{"formula": "zinc-blende ZnS", "sg": "F-43m", "xc": "GGA-PBE", "theoretical direct gap Eg,dir [eV]": 2.019, "expt.": "band gap 3.7 eV (sphalerite, 0 K)"}
{"formula": "LaAuGa", "sg": "#194", "xc": "GGA-PBEsol", "remark": "without LO-TO splitting", "ω_max(Γ) [cm⁻¹]": 180}
{"formula": "Li₃As (lithium arsenide)", "sg": "#225", "case": "in the unit cell of Li₃Sb", "xc": "revPBE+D3(BJ)+SOC", "conduction-band effective mass [m_0]": 0.40}
{"formula": "CsReF₄", "sg": "#140", "xc": "r2SCAN+rVV10", "crystal density [g/cc]": 5.52, "energy relative to the most stable decomposition products [meV/atom]": 322, "E_coh per atom [eV atom⁻¹]": 4.34}
{"formula": "NaLiS₂", "sg": "#187", "xc": "PBEsol+D3(BJ)", "orientationally averaged effective hole mass (harmonic average) [m_0]": 1.163, "energy relative to the P63/mmc ordering [meV/atom]": 27.18}
{"formula": "rutile germania", "sg": "#136", "case": "Pnnm before geometry optimization", "xc": "GGA-PBEsol", "εs": 13.9, "expt.": "static permittivity 14.5 (single crystal, in the basal plane, infrared reflectance)"}
{"formula": "HfRuN", "sg": "#156", "xc": "r²SCAN", "mean ρ0 × λ over crystal directions [10⁻¹⁶ Ω m²]": 10.07, "in-plane ρλ product [10⁻¹⁶ Ω m²]": 13.92, "ρ0λ along c [10⁻¹⁶ Ω m²]": 6.487, "isotropic Poisson ratio (VRH)": 0.372, "polycrystalline longitudinal elastic wave velocity vl [km s⁻¹]": 4.947, "S-wave velocity of the polycrystalline material [km s⁻¹]": 2.235}
{"formula": "RhSn", "sg": "#194", "xc": "GGA-PBEsol", "cell volume per atom [Å3/atom]": 18.8, "expt.": "RhSn (P213): volume 16.92 Å³/atom (diffraction)"}